Reported measurements

formula, source, unit-cell volume [Å³]
"HoTi2Ga4 (YbMo2Al4 type, I4/mmm, 14 atoms per cell)", lab-measured, 246.9
"NaLaSe2 (α-NaFeO2 type, R-3m, 12 atoms per cell, hexagonal axes)", lab-measured, 340.4
"AlFeO3 (Pna21, Z = 8, 30 K, diffraction)", lab-measured, 393
"EuC4O7N3H6 (P3221, Z = 3, 293 K, diffraction)", lab-measured, 638.3
"Eu3B6Rh8 (Fmmm, 68 atoms per cell, diffraction)", lab-measured, 932.3
"Ba(AgAs)2 (I4/mmm, 10 atoms per cell, single crystal, 295 K, single-crystal and powder X-ray diffraction)", lab-measured, 230.2
"K2SiF6 (Fm-3m, 36 atoms per cell)", lab-measured, 538.2
"Na3TeF (Pm-3m, 5 atoms per cell, powder, X-ray diffraction)", lab-measured, 104
"GaSb (zincblende, F-43m, 8 atoms per cell)", lab-measured, 230.3
"GdSF (P4/nmm, 6 atoms per cell, diffraction)", lab-measured, 100.5
"CaGe2Au2 (I4/mmm, 10 atoms per cell, diffraction)", lab-measured, 200.8
"La4In21Pd10 (C2/m, Z = 2, diffraction)", lab-measured, 1483
"K2SnCl6 (K2PtCl6 type, Fm-3m, Z = 4)", lab-measured, 988
"C22H17N (C2, 80 atoms per cell, 133 K, diffraction)", lab-measured, 773.5
"TcCl3 (R-3m, hexagonal axes, Z = 18, 140 K, diffraction)", lab-measured, 1779
"H4C6SeN2 (P21/c, 52 atoms per cell, 291 K, diffraction)", lab-measured, 656.7